titanium in #191, -1.5% biaxial strain parallel to (0001), zero out-of-plane strain / MEAM (force field) (remark: without LO-TO splitting) / highest phonon wavenumber at q = 0 (without LO–TO splitting) 269 cm-1
BaBe2V2O8 in #147 / r2SCAN+rVV10 / mass density 3.88 g/cm^3 / E_compound − E_competing phases 100 meV atom⁻¹ / atomisation energy per atom 6.10 eV per atom
Be2GeO4 in #14, temperature: 300, bands: hse06, carriers: electrons, doping: 19 / perturbation theory (r2SCAN) / ε∞ used in AMSET 3.0
KFe2Se3 in #63 / r2SCAN+rVV10 / volume per atom 25.0 Å³ per atom
MgZn2S3 in #36 / HSE06 / calculated Eg 3.88 eV
PdCu2Sn in P-6m2 / PBEsol / mass density 8.905 g/cm^3 / nearest-neighbor distance averaged over all atoms 2.476 Å / a-axis lattice constant 3.972 Å / lattice constant c 4.808 Å / average distance from the Pd site to its 6 nearest neighbors 2.579 Å
tarbuttite (zinc hydroxyphosphate) / r2SCAN+rVV10 / mass density 4.23 g/cm^3 / E_compound − E_competing phases -20 meV atom⁻¹ / atomisation energy per atom 4.57 eV per atom; vs expt.: density 4.15 g/cm³ (tarbuttite, single crystal, colourless natural crystals)
MgGa2Si2O8 in Cmce / r²SCAN / electron band mass 0.36 mₑ
RbCaAs in #216 / HSE06 / calculated Eg 2.42 eV
Ba5Sb2Te4F8 in Fmm2 / rev-vdW-DF2 / mass density 5.42 g/cm^3 / E_compound − E_competing phases 22 meV atom⁻¹
Rb3Ag3Nb2S8 in C2 / r2SCAN+rVV10 / volume per atom 27.6 Å³ per atom
W3ZrSi5 in Cm / SevenNet-l3i5 (machine-learned potential) / lowest zone-centre optic mode frequency (negative when imaginary) 64.48 cm-1
BiTh2ON in P42/mmc / r2SCANh / E_f -2.42 eV per atom
NaSrSb in #189 / r2SCAN+rVV10 / net magnetization 0.00 μB per atom
antiperovskite Sr3BiN / r²SCAN / B0 48 GPa
tetragonal CsAuI3 perovskite / r2SCAN+rVV10 with independent particles and HSE06's gap / ε∞ (IPA) 11.53 / polarization anisotropy of the absorption onset 0.57 eV
PdSeO4 in C2/c / HSE06 / calculated Eg 3.25 eV
Ni3Pd2Sb6 in #164 / r²SCAN / net magnetization 0.00 μB per atom
rock-salt scandium phosphide / PBEsol / B0 105 GPa
potassium dihydrogen phosphate in #9 / r2SCAN+rVV10 / volume per atom 11.7 Å³ per atom; vs expt.: KH2PO4 (Fdd2): volume 11.85 Å³/atom (diffraction)
hexagonal rhenium diboride in #194, under 12 GPa / PBE / volume per atom 8.9 Å³ per atom; vs expt.: ReB2 (P63/mmc) at ambient pressure: volume 9.08 Å³/atom (diffraction)
BiSnO2Cl in #107 / HSE06 / calculated lowest direct bandgap 2.48 eV
CsMoF4 in C2 / r²SCAN / E_f -2.76 eV per atom
SnSi3O8 in #10, under uniaxial strain of -0.75% in the [001] direction / PBEsol / low-frequency dielectric constant 11.6
ThRhH6 in #166 / r²SCAN / calculated Eg 0.00 eV
RbClF2 in #140 / r2SCAN+rVV10 / net magnetization 0.00 μB per atom
RbAg2PS4 in #121 / r²SCAN / r2SCAN electronic dielectric constant 5.43
Ti2RuAl5 in #123 / PBE / density of states within about 0.2 eV of the Fermi energy 0.844 states/eV per atom
TiRu2Al in P4/mmm / PW91 (remark: doubtful: the average over energy may be far from the value at the Fermi level itself, and can even change the other way) / density of states within about 0.4 eV of the Fermi energy 0.561 states/eV per atom
CaRu2P2 in #139 / PBEsol / resistivity ρ at 300 K 15.4 μΩ-cm
Ag2SiP2 in I-42d, species: CdP2 CuP2, start: crystal / r²SCAN / energy given off on taking up solid CdP2 0.12 eV per formula unit of CdP₂ / first-step CdP2 uptake by mass 57 % / energy given off on taking up solid CuP2 0.21 eV per formula unit of CuP₂ / first-step CuP2 uptake by mass 20.5 %
CsCrVF5 in #74 / r2SCAN+U / mass density 4.19 g/cm^3